Computed values

With HSE06 hybrid DFT, we obtain for HgIn4P4S (space group No. 160) a calculated band gap of 1.16 eV.
In experiments on Cu2HgSnS4 (I-42m), the band gap is 0.83 eV (powder, UV/Vis/NIR diffuse reflectance). Calculations on Cu2HgSnS4 (space group I-42m) with HSE06 hybrid DFT yield a calculated band gap of 0.85 eV.
Calculations on Y2CBr2 (space group C2/m) with HSE06+D3 yield a calculated band gap of 1.61 eV.
With HSE06 hybrid DFT, we obtain for Sb2Al3P5 (space group No. 119) (P = 3 GPa) a calculated band gap of 0.00 eV.